Calculated properties

Task: estimate the r2SCAN+U result for NiPdV2O8 in No. 164.
Answer: elastic shear modulus 41.1 GPa, Young's modulus of elasticity 111 GPa, lateral contraction ratio ν 0.35, ρ 4.42 g/cm³, incompressibility K 116 GPa and universal anisotropic index 0.31

Q: What does r2SCAN give for Sc5Pt4Au in P4/mmm?
A: The occupation n_3d per Sc atom is 1.8, the scandium 3d band centre (filled states only, Fermi level at zero) is -3.00 eV, the occupation n_5d per Pt atom is 9.0, the platinum 5d band centre (filled states only, Fermi level at zero) is -3.88 eV, the occupation n_5d per Au atom is 9.6 and the gold 5d band centre (filled states only, Fermi level at zero) is -5.16 eV.

Q: What does r2SCAN give for Li2TcF6 in No. 162?
A: The average net Bader charge per Li atom is 0.92 e, the average net Bader charge per Tc atom is 2.45 e and the average net Bader charge per F atom is -0.72 e.

Q: What does r2SCAN give for CaMg2P2 in No. 164?
A: The energy above the convex hull is 0.0 meV/atom, the energy of cohesion is 3.60 eV atom⁻¹ and the ρ is 2.32 g/cm³.

Q: What does HSE06 with spin–orbit coupling give for electron transport in GeAsTe3 in No. 162?
A: The Seebeck coefficient α for a doping density of 1e+18/cm³ at room temperature is -224 μV K⁻¹, the Seebeck coefficient α for a doping density of 1e+19/cm³ at room temperature is -115 μV K⁻¹ and the Seebeck coefficient α for a doping density of 1e+20/cm³ at room temperature is -60 μV K⁻¹.

Q: What does r2SCAN+U give for La3VO6 in No. 36 (calculated at 600 K)?
A: The frequency below which phonons contribute 50% of κL in 100 nm grains is 52 cm-1 and the frequency below which phonons contribute 90% of κL in 100 nm grains is 248 cm-1.

Task: estimate the r2SCAN+rVV10 result for manganese ditelluride in No. 227.
Answer: formation enthalpy -0.40 eV atom⁻¹
In experiments on MnTe2 (Pa-3), the formation enthalpy is -124.7 kJ/mol (powder, 298 K, EMF with liquid electrolyte).

Task: estimate the HSE06 result for TlBa2OsO6 in C2/m.
Answer: maximum absolute local magnetic moment on Os (atomic-sphere integration) 0.43 Bohr magnetons